Pb2ZnTeO6 (space group #12)
functional: DFT (r2SCAN)
V/N: 12.9 Å³ per atom

KNa(IO3)2 (space group #146)
functional: DFT (r2SCAN)
remark: without LO-TO splitting
highest Γ-point phonon frequency: 797 1/cm

nickel diantimonide (space group #58), pH: 7
functional: a Pourbaix diagram (r²SCAN, with tabulated energies of ions and oxides)
Pourbaix decomposition energy at pH 7 and 1.23 V: 3.88 eV per atom
atomic fraction lost to dissolution or gas evolution at pH 7 and 1.23 V (excluding O and H): 0.0 %
PBR based on oxygen-containing solid products (pH 7, 1.23 V): 1.6

vanadium disulfide (space group #164), 2D sheet, 1 layer
functional: PBE+D3(BJ)
energy of cleavage: 0.64 J m-2

TiPdAl (space group #189)
functional: DFT (r2SCAN)
mass density: 6.44 g cm⁻³
crystal binding energy relative to isolated atoms: 4.80 eV per atom
DOS(EF): 0.269 per eV per atom

TaVW2 (space group #123)
functional: DFT (PBEsol)
elastic stiffness c13: 193.5 GPa
elastic stiffness c33: 399.3 GPa
elastic stiffness c44: 73.41 GPa
Drude ħω_p (rms average over x, y and z): 7.818 eV
Drude ħω_p (ab-plane component): 7.802 eV
Drude plasma energy ħω_p along the c axis: 7.850 eV

orthorhombic silicon diarsenide
functional: r²SCAN+rVV10
V/N: 23.3 Å³ per atom
expt.: SiAs2 (Pa-3): volume 18.21 Å³/atom (diffraction)

LiBaAs (space group P-6m2)
functional: hybrid DFT (HSE06)
theoretical Eg^dir: 1.22 eV

Rb2Br3ClF2 (space group #129)
functional: DFT (r2SCAN)
mass density: 3.47 g cm⁻³
energy above the convex hull of competing phases: 8 meV per atom
crystal binding energy relative to isolated atoms: 2.57 eV per atom

LaNbO4 (space group I41/a), at 6 GPa
functional: PET-MAD-S 1.6 (machine-learned potential)
lowest zone-center optical phonon frequency (negative if imaginary): 70.68 1/cm

rubidium chloride (space group #221)
functional: r²SCAN+rVV10
EST (hole): 0.81 eV
separation between the STH level and the top of the valence band: 2.58 eV
activation energy for hole hopping: 0.24 eV

Sr19V12O49 (space group #143), no spin
functional: DFT (r2SCAN)
mass density: 3.85 g cm⁻³
crystal binding energy relative to isolated atoms: 5.95 eV per atom

HfVGe2 (space group #123)
functional: SevenNet-0 (machine-learned potential)
remark: not the ground state
lowest zone-center optical phonon frequency (negative if imaginary): -90.42 1/cm

CdHgZnSe3 (space group #156)
functional: DFT (PBE)
Hill-averaged shear modulus GH: 16.50 GPa
E_Hill: 44.28 GPa
elastic stiffness c11: 70.70 GPa
elastic stiffness c12: 34.01 GPa
elastic stiffness c13: 31.88 GPa
elastic stiffness c33: 83.73 GPa

BaCo2O4 (space group #4)
functional: r²SCAN+U
mass density: 4.81 g cm⁻³

Cs3AuS2 (space group R-3c)
functional: DFT (r2SCAN)
mass density: 4.49 g cm⁻³
energy above the convex hull of competing phases: -65 meV per atom
crystal binding energy relative to isolated atoms: 3.03 eV per atom

Ca3HgC2 (space group #123)
functional: DFT (r2SCAN)
net magnetic moment μ: 0.00 μB per atom

NaSn2 (space group #191)
functional: DFT (r2SCAN)
bulk modulus B0: 39 GPa

Co3V2O8 (space group C2/m)
functional: r²SCAN+U
mass density: 4.47 g cm⁻³
energy above the convex hull of competing phases: 70 meV per atom
expt.: Co3V2O8 (orthorhombic, Cmce): density 4.7 g/cm³

NaCu2TiO4 (space group #121)
functional: DFT (r2SCAN)
V/N: 11.4 Å³ per atom

GaAl2PN2 (space group #8)
functional: DFT (PBEsol)
Hill-averaged shear modulus GH: 79.52 GPa
E_Hill: 201.1 GPa
Poisson's ratio (Hill): 0.265
empirically estimated Vickers hardness: 12.01 GPa
longitudinal sound velocity vl (polycrystalline): 8.110 km/s
isotropic aggregate VS: 4.588 km/s

magnesium-doped GaAs with a dopant concentration of 10^18.07 cm⁻³, annealed at 600 °C after growth at 1000 °C, an anion share of 0.4 and a hydrogen partial pressure of 10^−4 bar
functional: r²SCAN
log10 of the free hole concentration p in cm⁻³: 18.03
compensating charge density (log10 of the value in cm⁻³): 12.66
dopant supersaturation: -0.750 eV

Pr2MgO4 (space group #64)
functional: hybrid DFT (HSE06)
remark: 4f levels left out
theoretical Eg^dir: 4.76 eV

TiRuNiAl (space group P4mm)
functional: MACE-MPA-0 (machine-learned potential)
bulk modulus B0: 183 GPa

Ni2SbTe2 (space group #194)
functional: DFT (r2SCAN)
mass density: 7.55 g cm⁻³
energy above the convex hull of competing phases: -36 meV per atom
crystal binding energy relative to isolated atoms: 3.55 eV per atom
DOS(EF): 0.44 per eV per atom

vacancy-ordered double perovskite cesium tin(IV) chloride
functional: DFT (PBEsol)
average electron effective mass: 0.55 m0

I-gold monobromide (space group #141)
functional: hybrid DFT (HSE06)
theoretical energy gap: 2.62 eV

IrTeBr (space group C2/m)
functional: r²SCAN+rVV10
mass density: 8.73 g cm⁻³
energy above the convex hull of competing phases: 41 meV per atom
crystal binding energy relative to isolated atoms: 4.16 eV per atom

α-titanium nitride iodide (space group #59)
functional: r²SCAN+rVV10
mass density: 5.02 g cm⁻³
crystal binding energy relative to isolated atoms: 5.11 eV per atom

hcp lanthanum (space group #194), -0.75% biaxial strain in the (10-10) plane
functional: PBEsol+SOC
electronic DOS in a window of about ±0.2 eV centered on the Fermi energy: 1.879 states/eV per atom

BaSr4In2Bi (space group #140)
functional: r²SCAN+rVV10
V/N: 38.5 Å³ per atom

Ba2ZnN2 (space group #139)
functional: DFT (PBEsol)
remark: doubtful
hole eff. mass (directional harmonic avg.): 0.653 m0